* HfSc2Au (space group #123): BEEF-vdW average volume per atom 21.6 Å³ per atom
* Lu3AlO6 (space group Cmc21): DFT (r2SCAN) average volume per atom 12.3 Å³ per atom
* Ba2HFI2 (space group #11), superlattice with a 2 + 2 repeat: PET-MAD-S 1.6 (machine-learned potential) average volume per atom 29.1 Å³ per atom
* Rb2CeBr4Cl2 (space group C2/m): r²SCAN+rVV10 average volume per atom 33.3 Å³ per atom
* HfTaO4 (space group #12): DFT (r2SCAN) average volume per atom 13.8 Å³ per atom
* BaB12H12 (space group #159): DFT (r2SCAN) average volume per atom 10.8 Å³ per atom
* Cs4Ag2SbP (space group #38): r²SCAN+rVV10 average volume per atom 37.4 Å³ per atom
* CuPd3 (space group #139): OFR2 average volume per atom 13.9 Å³ per atom
* Sr3PuO6 (space group #148): DFT (r2SCAN) average volume per atom 17.3 Å³ per atom
* KTaCl6 (space group C2/c): r²SCAN+rVV10 average volume per atom 25.9 Å³ per atom
* Ag2Mg2TeO6 (space group #12): DFT (r2SCAN) average volume per atom 13.8 Å³ per atom
* HfN (space group #194): DFT (PBEsol) average volume per atom 11.3 Å³ per atom; vs lab value: HfN (Fm-3m): volume = 11.53 Å³/atom (diffraction)
* HfIrZn2 (space group #59): DFT (r2SCAN) average volume per atom 15.5 Å³ per atom
* In2GaAlSb4 (space group Amm2): vdW-DF-C09 average volume per atom 32.2 Å³ per atom
* Ni2Pd2GeSi (space group P4mm), 1 + 1 superlattice: DFT (PBEsol) average volume per atom 14.1 Å³ per atom
* CdSn0.25Si0.75As2 (space group #122), random solid solution: r²SCAN+rVV10 average volume per atom 24.7 Å³ per atom
* CrMn2Pd (space group #123): DFT (r2SCAN) average volume per atom 14.5 Å³ per atom
* Rb2Pt(CN)4 (space group Imma): hybrid DFT (HSE06) average volume per atom 22.1 Å³ per atom; vs lab value: volume = 21.08 Å³/atom (diffraction)
* Ti8Hg4CN3 (space group #164): DFT (r2SCAN) average volume per atom 14.3 Å³ per atom
* CaEuNCl (space group #160): DFT (r2SCAN) average volume per atom 20.0 Å³ per atom
* LiYPt2Ga2 (space group P-3m1): DFT (r2SCAN) average volume per atom 17.5 Å³ per atom
* Tc4CoIr3 (space group #38): DFT (r2SCAN) average volume per atom 13.7 Å³ per atom
* CdI2-type TiTe2: DFT (r2SCAN) average volume per atom 28.8 Å³ per atom; vs lab value: volume = 26.76 Å³/atom (diffraction)
* GeP (space group #164): rev-vdW-DF2 average volume per atom 20.3 Å³ per atom; vs lab value: GeP (C2/m): volume = 20.75 Å³/atom (90 K, diffraction)